Calculations on Ti3P-type Ta3Si with DFT-PBEsol yield a plasma frequency along the a axis of 1.7 eV and a c-axis plasma frequency of 1.8 eV.
Calculations on ruarsite (RuAsS) in P21/c, monoclinic with PET-MAD-S 1.6 (machine-learned potential) yield a lowest optical-branch frequency at the BZ center (negative for an imaginary mode) of 135.9 1/cm.
With r²SCAN+U, we obtain for trigonal Ni2MgO3 in P-3m1, trigonal a stiffness coefficient c11 of 353 GPa, a stiffness coefficient c12 of 118 GPa, a stiffness coefficient c13 of 122 GPa, a stiffness coefficient c33 of 337 GPa, a stiffness coefficient c44 of 121 GPa and a stiffness coefficient c14 of 6.1 GPa.
With DFT (r2SCAN), we obtain for orthorhombic KGeO5P in Pna21, orthorhombic an electron band mass of 0.49 m_e.
Calculations on orthorhombic Pt2LaSrGe4 in Amm2, orthorhombic with DFT (r2SCAN) yield a density of states at the Fermi level with spin-orbit coupling of 0.38 per eV per atom.
With GW (G0W0 from r²SCAN), we obtain for orthorhombic Sr3SiO in Imma, orthorhombic a theoretical bandgap energy of 0.78 eV. Experimentally, Sr3SiO (Pnma) has a band gap of 0.84 eV (powder, diffuse reflectance).
With DFT (r2SCAN), we obtain for monoclinic Sn2Ni2Sb in P21/m, monoclinic a bare intraband plasma frequency ħω_p of 4.56 eV, a minimum unscreened plasma energy over polarizations of 3.78 eV, an energy of the lowest-lying plasmon of 15.81 eV, a Q_LSP (−ε′/ε″) at 633 nm of 0.34, a total solar absorptance of an opaque surface of 35 % and a daylight transmission at 10 nm thickness of 19 %.
Calculations on the Nb(110)/LaTaO4(100) contact with r²SCAN+rVV10 with HSE06 band edges (remark: this method failed a lab check: a barrier's change between two metals on one substrate) yield a φBn of 0.28 eV and a φBp of 4.72 eV.
With DFT (r2SCAN), we obtain for CaRh4B in P6/mmm a minimum Rh–B interatomic distance of 2.13 Å, a Rh–Rh nearest-neighbor distance of 2.66 Å and a minimum Ca–Rh interatomic distance of 3.06 Å.
With rev-vdW-DF2, we obtain for monoclinic Al2In2Se3Te in Pm, monoclinic an orientationally averaged effective hole mass (harmonic average) of 0.266 m_e, a Hill-averaged shear modulus GH of 14.89 GPa, an E_Hill of 37.16 GPa, a highest Γ-point phonon frequency of the simulation cell of 343.0 1/cm and a νH of 0.248.
With DFT (r2SCAN), we obtain for tetragonal Ga3Pt4Sr2As in P-4m2, tetragonal a magnitude of e²qQ/h at the As site of 53.2 MHz and a highest NQR transition frequency for As of 26.6 MHz.
With DD-RSH-CAM, we obtain for interstitial O in 4H-SiC in P63mc (remark: further charges may be stable) a (0/-2) level relative to the valence band maximum of 2.66 eV and a (0/-2) level's depth below the conduction band minimum of 0.70 eV.
Calculations on the Ni(111)–TaN-terminated Ta2N(−12−11) (ε-Fe2N structure) interface with r²SCAN+rVV10 yield an interface spacing of 1.96 Å.
Calculations on monoclinic CdIrSr2 in Cm, monoclinic with HISS yield a theoretical bandgap energy of 0.00 eV.
With DFT (r2SCAN), we obtain for a lead-on-tantalum substitution (site 2 of 2) in tetragonal Nb3Ta5C8 in P4/mmm, tetragonal (sublattice concentration 1/10) a mean density of states in a window of roughly ±0.4 eV centred on EF of 0.321 states/eV per atom.
With r²SCAN+rVV10, we obtain for triclinic C10H13Cl2N3O4 in P-1, triclinic an energy spacing of the two uppermost valence bands of 0.00 eV.
Calculations on a hexagonal Bi3Au2(10-10) slab in P63/mmc, hexagonal with DFT (r2SCAN) yield an Ead of H using r²SCAN of 0.27 eV, a ΔE_OOH* (r2SCAN) of 3.437 eV and a difference in adsorption energy (H minus OOH) at the r2SCAN level of -3.17 eV.
Calculations on kesterite ZnCu2GeTe4 with r²SCAN + spin-orbit coupling (remark: The undoped crystal's own electrons and holes change the coefficient by 10 μV/K or more up to 10²⁰ per cm³ at 300 K, up to 10²⁰ at 600 K and up to 10²⁰ at 900 K, and the second set's often at heavier doping and lower temperature too. Those values, of which some even have their sign reversed, hang on the overlap, and on giving electrons and holes the same relaxation time. r2SCAN can close a real gap. HSE06 gives these bands a gap of 0.37 eV) yield an intrinsic a-axis conductivity per unit relaxation time (σa/τ) at T = 300 K of 3.7 ×10¹⁸ per Ω m s, an intrinsic a-axis conductivity per unit relaxation time (σa/τ) at T = 600 K of 6.2 ×10¹⁸ per Ω m s, an intrinsic a-axis conductivity per unit relaxation time (σa/τ) at T = 900 K of 9.6 ×10¹⁸ per Ω m s, a σcc/τ at zero doping and T = 300 K of 3.5 ×10¹⁸ per Ω m s, a σcc/τ at zero doping and T = 600 K of 5.6 ×10¹⁸ per Ω m s and a σcc/τ at zero doping and T = 900 K of 8.1 ×10¹⁸ per Ω m s.
With DFT (r2SCAN), we obtain for monoclinic NiNbTaP in P21/m, monoclinic a density of states at the Fermi level with spin-orbit coupling of 0.49 per eV per atom and an atomization energy per atom with SOC of 6.25 eV atom⁻¹.
With DFT-PBEsol, we obtain for RbNaS in P4/nmm (-0.5% uniaxial strain along [001]) a lowest optical-branch frequency at the BZ center (negative for an imaginary mode) of 65.27 1/cm, an orientation-averaged phonon thermal conductivity at 300 K of 1.524 W/m-K, a κ_lat ⊥ c at 300 K of 1.637 W/m-K, a c-axis component of the lattice thermal conductivity tensor at 300 K of 1.296 W/m-K and a mean phonon thermal conductivity κph at 300 K, excluding phonon-isotope scattering of 1.527 W/m-K.
With r²SCAN+rVV10, we obtain for a MoSTe/PdS2 heterobilayer an areal binding energy of 16.9 meV/Å², an interlayer separation of 3.49 Å and an interface dipole of -0.0726 eV.
Calculations on orthorhombic SnNi4Y in Cmmm, orthorhombic with DFT (r2SCAN) yield an Im ε_inter at ħω = 3 eV of 8.0 and an Im ε_inter at ħω = 5 eV of 6.6.
With DFT (r2SCAN), we obtain for Ag substituting for Ni (next to 6 Co, 4 Cr and 2 Ni) in Cr2Co3Ni3 in Pmmm (1 in 12) (remark: doubtful: the cell may not be fully relaxed) a length of lattice vector a of 3.577 Å, a lattice constant b of 3.496 Å, a c of 7.281 Å, a ⟨dNN⟩ (dopant site, 12-fold coordination) of 2.612 Å and a per-atom volume change ΔV/V0 of 3.588 %.
Calculations on orthorhombic OsErHoB6 in Pbam, orthorhombic with DFT (LDA) (remark: 4f moments left out) yield a magnetic moment of 0.00 Bohr magnetons per atom.
With DFT-PBEsol, we obtain for LiHo4Al3 in I4/mmm a phonon-limited resistivity along the most conductive direction at 300 K of 38.62 μΩ-cm, a maximum-to-minimum directional resistivity ratio of 2.00, a Ziman resistivity ρe-ph at T = 77 K of 10.59 μΩ-cm, a temperature coefficient of the phonon-limited resistivity at 300 K of 0.358 % per K, a Drude relaxation time at 300 K of 18.7 fs and a PBEsol plasma energy of 2.13 eV.
Calculations on tetragonal InMgSr in P4/nmm, tetragonal with DFT (r2SCAN) yield a ΔHf of -0.43 eV atom⁻¹.
With DFT (r2SCAN), we obtain for the Ca 2p level in gamma-Ca2SiO4 in Pnma, orthorhombic (reference: calcium, in space group 225) a core-level-to-VBM binding energy difference of 344.04 eV, a core-level binding energy shift of -2.16 eV, an initial-state contribution to the core-level shift of -5.20 eV and a final-state relaxation component of ΔBE of 3.04 eV.
With r²SCAN+rVV10, we obtain for monoclinic Ce2NI3 in C2/m, monoclinic a magnetic moment of 0.00 Bohr magnetons per atom.
With r²SCAN+rVV10, we obtain for monoclinic La3CsCCl6 in C2/m, monoclinic a ΔHf of -2.35 eV atom⁻¹.
With DFT (LDA), we obtain for trigonal Pt2NbSe3Te3 in P3m1, trigonal a mean density of states in a window of roughly ±0.2 eV centred on EF of 0.436 states/eV per atom.
With DFT (r2SCAN), we obtain for a monoclinic MgCa2Si2O7(100) slab in P21/c, monoclinic (top layer a half-occupied layer of O, then Ca, from the bulk band edges) a conduction band minimum below the vacuum level of 1.02 eV.
Calculations on monoclinic InBa5 in C2/m, monoclinic with DFT (r2SCAN) (remark: metallic, and in good metals electrons carry most of the heat) yield a Pugh's ductility index (B/G) of 1.37, a longitudinal speed of sound of 2.24 km/s, a sound velocity vT (shear mode) of 1.36 km/s, an average elastic wave velocity vm of 1.50 km/s, a T_Debye of 116 K and a theoretical minimum κL of 0.19 W/m-K.